[hybrid DFT (HSE06)] AgAlS2 in P3m1: calculated bandgap = 2.89 eV [expt.: AgAlS2 (I-42d): band gap 3.13 eV (single crystal, room-temperature gap)]
[HSE06+D3] β-OPb in Pbcm: calculated bandgap = 2.94 eV [expt.: band gap 2.7 eV (at an unstated temperature)]
[hybrid DFT (HSE06)] AcGaO6Te in P312: calculated bandgap = 4.83 eV
[optB86b-vdW] AuCu3-type LuPt3: wavenumber of the lowest-lying optical phonon at the Brillouin zone centre (negative if imaginary) = 118.5 cm^-1
[r2SCAN+U] O5Ti2V in Cmcm: ρ = 4.06 g/cm³, signed distance to the hull of all other phases (positive above) = 32 meV atom⁻¹, D(EF) = 0.21 per eV per atom
[r2SCAN+rVV10] B3O6Y in C2/c: formation energy = -3.01 eV atom⁻¹
[DFT (r2SCAN)] S2Sr3Te in C2/m: ε∞ (r2SCAN) = 4.70
[DFT (r2SCAN)] ILa2Ni2 in C2/m, no spin: ρ = 6.53 g/cm³, cohesive energy Ec = 4.43 eV atom⁻¹, D(EF) = 0.64 per eV per atom
[DFT-PBE] AgRhSm2 in Fm-3m: formation energy = -0.49 eV atom⁻¹
[r2SCAN+rVV10, averaged at 300 K] Tl4SeCl2 in Cc: ⟨mh*⟩ = 0.72 m₀
[the Bethe-Salpeter equation (on r2SCAN's bands)] AlF3HK in Pmmm: Bethe-Salpeter binding energy Eb of the first singlet exciton = 1.984 eV, splitting between the lowest singlet and the lowest bright exciton = 0.000 meV, total oscillator strength per unit volume of the lowest-energy bright exciton = 6.48 per nm³, oscillator strength of the first bright exciton along its strongest polarization direction = 19.4 per nm³, ΔEST = 1278.3 meV
[DFT-PBEsol] delta-AlHO2 in Pmn21, +3% biaxial strain in the (001) plane, other dimensions held: E(ε) − E(0) = 16.28 meV atom⁻¹, mean biaxial stress (tension positive) = 11.89 GPa